HSE06 gives a defect pair of a Be substitutional on Si and a Ga substitutional on Si (BeSi–GaSi) in 4H-SiC a binding energy (positive means attraction) for (Be(Si)–Ga(Si))^{0} from Be(Si)^{0} + Ga(Si)^{0} of 0.29 eV, a binding energy (positive means attraction) for (Be(Si)–Ga(Si))^{1-} from Be(Si)^{0} + Ga(Si)^{1-} of 0.20 eV, a binding energy (positive means attraction) for (Be(Si)–Ga(Si))^{2-} from Be(Si)^{1-} + Ga(Si)^{1-} of -0.35 eV and a binding energy (positive means attraction) for (Be(Si)–Ga(Si))^{3-} from Be(Si)^{2-} + Ga(Si)^{1-} of -0.98 eV.
r2SCAN gives rhombohedral cobalt indium sulfide Co3In2S2 (space group R-3m) a relative change in magnetic moment per unit volumetric strain, (dM/M)/(dV/V) of 2.56 and a bulk modulus of elasticity of 87.4 GPa.
r2SCAN+U gives cubic Am1 Ba1 Fe1 Na1 O6 (space group F-43m) a depth of the opposite-spin VBM below the overall VBM of 0.47 eV and a spin splitting between the conduction band edges of 1.56 eV.
r2SCAN predicts that monoclinic Ca2Pt2InSn3 intermetallic (space group Cm) has an occupation n_5d per Pt atom of 9.1, an occupied Pt 5d band centre relative to EF of -3.74 eV, an occupation n_5s per In atom of 1.3, an occupied In 5s band centre relative to EF of -5.91 eV, an occupation n_5p per In atom of 2.4 and an occupied In 5p band centre relative to EF of -3.24 eV.
r2SCAN gives monoclinic strontium molybdenum nitride Sr3MoN4 (space group C2/c) (remark: without LO-TO splitting) a highest phonon wavenumber at q = 0 (without LO–TO splitting) of 870 cm⁻¹.
r2SCAN+rVV10 shifted to the HSE06 gap predicts that monoclinic cesium potassium indium bromide Cs3KIn2Br6 (space group C2/m) has a long-wavelength refractive index of 1.86, an electronic dielectric constant of 3.48, an index of refraction n for 589 nm light of 1.93, a birefringence Δn at long wavelengths of 0.040, a birefringence at 589 nm of 0.046 and a Vd of 17.
N12-SX gives Sb4S5 (space group P21) (at 1 GPa) a theoretical minimum direct band gap of 2.067 eV.
r2SCAN+rVV10 predicts that triclinic scandium iridium bromide Sc12Ir3Br16 (space group P-1) has a total spin magnetic moment with spin-orbit coupling of 0.67 μB per formula unit.
r2SCAN+U gives monoclinic thallium uranium fluoride Tl2UF7 (space group C2/c) an energy above the hull (EAH) of 0.0 meV/atom and a ρ of 7.22 g/cm^3.
r2SCAN predicts that VCoPdPt (space group I-4m2) has a magnitude of the spin contribution to the vanadium magnetic moment in the presence of SOC of 1.48 μ_B, a magnitude of the spin contribution to the cobalt magnetic moment in the presence of SOC of 1.88 μ_B and a total spin magnetic moment with spin-orbit coupling of 0.30 μB per formula unit.
r2SCAN predicts that tetragonal CaZn3Al4 intermetallic (space group P4/mmm) has a theoretical E_gap of 0.00 eV.
r2SCAN+rVV10 shifted to the HSE06 gap predicts that triclinic C14H10O2N2Br2 (space group P-1) has a long-wavelength refractive index of 1.99, an electronic dielectric constant of 3.97, an index of refraction n for 589 nm light of 2.19, a birefringence Δn at long wavelengths of 0.864, a birefringence at 589 nm of 1.229 and a direct optical absorption onset E_onset at 1 μm⁻¹ of 2.79 eV.
r2SCAN predicts that tetragonal VIr3Ga2 intermetallic (space group P4/mmm) has a ⟨V_Bader⟩(V) of 9.2 Å³, a ⟨V_Bader⟩(Ir) of 18.1 Å³ and a ⟨V_Bader⟩(Ga) of 9.8 Å³.
HSE06 gives YPt5Al2 (space group I4/mmm) a density of states within about 0.2 eV of the Fermi energy of 0.166 states/eV per atom.
SOGGA predicts that monoclinic Ag1 K1 O2 S2 Zn3 (space group Cm) has an effective mass of electrons of 0.18 m_e.
r2SCAN+U predicts that pyrochlore Lu2V2O7 has an elastic modulus (E) of 263 GPa.
r2SCAN + spin-orbit coupling predicts that CB electrons in B-Nb2O5 (space group C2/c) has a S at carrier concentration 1e+18 cm⁻³ and T = 300 K of -630 μV/K, a S at carrier concentration 1e+19 cm⁻³ and T = 300 K of -432 μV/K, a S at carrier concentration 1e+20 cm⁻³ and T = 300 K of -240 μV/K and a S at carrier concentration 1e+21 cm⁻³ and T = 300 K of -93 μV/K.
r2SCAN predicts that tetragonal scandium silicide Sc5Si3 (space group I4/mcm) has an enthalpy of formation of -0.76 eV atom⁻¹. As measured, Sc5Si3 (P63/mcm) has a formation enthalpy of -719.1 kJ/mol, or -0.9316 eV/atom (solute-solvent drop calorimetry at 1473 K).
r2SCAN+U gives perovskite FeTiO3 (space group Pnma) an iron electric field gradient (Vzz) of 16.2 ×10²¹ V/m², an asymmetry parameter of the electric field gradient at Fe of 0.17, a titanium electric field gradient (Vzz) of 2.38 ×10²¹ V/m², an asymmetry parameter of the electric field gradient at Ti of 0.80, a magnitude of e²qQ/h at the Ti site of 14.2 MHz and a highest pure quadrupole resonance frequency of titanium of 2.84 MHz.
r2SCAN gives perovskite-type TmRh3B an ωp of 3.55 eV, a vF,rms of 3.30 ×10⁵ m/s, a ρλ of 14.2 ×10⁻¹⁶ Ω m² and a transport spin polarisation of -25 %.
r2SCAN predicts that monoclinic calcium aluminum oxide CaAlO2 (space group P2_1/c) has a theoretical E_gap of 0.00 eV.
r2SCAN+rVV10 predicts that La2Si2I (space group Imma) has a CIELAB lightness L* of 69, a redness (a*) of 3, a CIELAB b* of 9 and a CIELAB chroma of 10.
r2SCAN gives monoclinic ZrMn6Fe6 intermetallic (space group Cm) a stiffness coefficient c46 of -7.2 GPa.
r2SCAN predicts that monoclinic scandium magnesium silicide ScMg2Si2 (space group P2_1/m) has a maximum local magnetic moment of 0.11 μ_B, a μ0M of 0.01 T and a magnitude of the spin polarization at the Fermi level of 1 %.